Formula; Symmetry; Functional; Result; measured
Sc4Rh3Al16; P4/mmm; r2SCAN; "unscreened Drude plasma frequency ħω_p 2.91 eV; unscreened plasma energy (minimum over polarisation directions) 2.30 eV; position of the lowest plasmon resonance 16.09 eV; opaque-surface solar absorptance α_sol 43 %; visible transmittance T_vis at a film thickness of 10 nm 20 %; bandwidth of hyperbolic dispersion 0.00 eV"; -
Ca3In2Sn3; Cmcm; r2SCAN; "unscreened Drude plasma frequency ħω_p 2.45 eV; unscreened plasma energy (minimum over polarisation directions) 2.19 eV; position of the lowest plasmon resonance 11.98 eV; opaque-surface solar absorptance α_sol 43 %; visible transmittance T_vis at a film thickness of 10 nm 17 %; bandwidth of hyperbolic dispersion 0.00 eV"; -
AuCaSn; Pnma; r2SCAN; "unscreened Drude plasma frequency ħω_p 3.10 eV; unscreened plasma energy (minimum over polarisation directions) 2.35 eV; position of the lowest plasmon resonance 11.74 eV; opaque-surface solar absorptance α_sol 48 %; visible transmittance T_vis at a film thickness of 10 nm 24 %; bandwidth of hyperbolic dispersion 0.00 eV"; -
Au3Mg3Pd2; Pmmm; r2SCAN; "unscreened Drude plasma frequency ħω_p 6.58 eV; unscreened plasma energy (minimum over polarisation directions) 5.77 eV; plasmonic quality factor −ε1/ε2 at 633 nm 0.75; opaque-surface solar absorptance α_sol 28 %; visible transmittance T_vis at a film thickness of 10 nm 33 %; bandwidth of hyperbolic dispersion 0.00 eV"; -
AlIn2Pt2RhZr3; Amm2; r2SCAN; "unscreened Drude plasma frequency ħω_p 2.98 eV; unscreened plasma energy (minimum over polarisation directions) 1.02 eV; position of the lowest plasmon resonance 14.59 eV; opaque-surface solar absorptance α_sol 47 %; visible transmittance T_vis at a film thickness of 10 nm 18 %; bandwidth of hyperbolic dispersion 0.41 eV"; -
Ti; Cmcm; r2SCAN; "unscreened Drude plasma frequency ħω_p 3.16 eV; unscreened plasma energy (minimum over polarisation directions) 2.98 eV; position of the lowest plasmon resonance 8.73 eV; plasmonic quality factor −ε1/ε2 at 633 nm 0.01; opaque-surface solar absorptance α_sol 41 %; visible transmittance T_vis at a film thickness of 10 nm 18 %"; Ti (P63/mmc): plasma energy 2.52 eV (Drude fit by eye to infrared optical constants)
CaGa5Ir; P4/mmm; r2SCAN; "unscreened Drude plasma frequency ħω_p 5.12 eV; position of the lowest plasmon resonance 14.53 eV; plasmonic quality factor −ε1/ε2 at 633 nm 0.31; opaque-surface solar absorptance α_sol 37 %; visible transmittance T_vis at a film thickness of 10 nm 23 %; bandwidth of hyperbolic dispersion 0.00 eV"; -
Ca3PdZn; P2_1/m; r2SCAN; "unscreened Drude plasma frequency ħω_p 3.35 eV; unscreened plasma energy (minimum over polarisation directions) 2.71 eV; position of the lowest plasmon resonance 10.02 eV; plasmonic quality factor −ε1/ε2 at 633 nm 1.1; opaque-surface solar absorptance α_sol 32 %; visible transmittance T_vis at a film thickness of 10 nm 49 %"; -
Y2CuAu3Ga4; P-4m2; r2SCAN; "unscreened Drude plasma frequency ħω_p 5.63 eV; unscreened plasma energy (minimum over polarisation directions) 5.25 eV; position of the lowest plasmon resonance 13.63 eV; plasmonic quality factor −ε1/ε2 at 633 nm 0.50; opaque-surface solar absorptance α_sol 37 %; visible transmittance T_vis at a film thickness of 10 nm 33 %"; -
Ba2CuPd; R3m; r2SCAN+rVV10; "unscreened Drude plasma frequency ħω_p 3.37 eV; unscreened plasma energy (minimum over polarisation directions) 3.10 eV; position of the lowest plasmon resonance 6.04 eV; plasmonic quality factor −ε1/ε2 at 633 nm 0.09; opaque-surface solar absorptance α_sol 53 %; visible transmittance T_vis at a film thickness of 10 nm 46 %"; -
AsFe3Ga; P-6m2; r2SCAN; "unscreened Drude plasma frequency ħω_p 4.25 eV; unscreened plasma energy (minimum over polarisation directions) 4.16 eV; position of the lowest plasmon resonance 18.52 eV; plasmonic quality factor −ε1/ε2 at 633 nm 0.00; opaque-surface solar absorptance α_sol 45 %; visible transmittance T_vis at a film thickness of 10 nm 24 %"; -
Ni3Ir; Imm2; r2SCAN; "unscreened Drude plasma frequency ħω_p 4.82 eV; unscreened plasma energy (minimum over polarisation directions) 3.20 eV; position of the lowest plasmon resonance 22.08 eV; plasmonic quality factor −ε1/ε2 at 633 nm 0.55; opaque-surface solar absorptance α_sol 28 %; visible transmittance T_vis at a film thickness of 10 nm 14 %"; -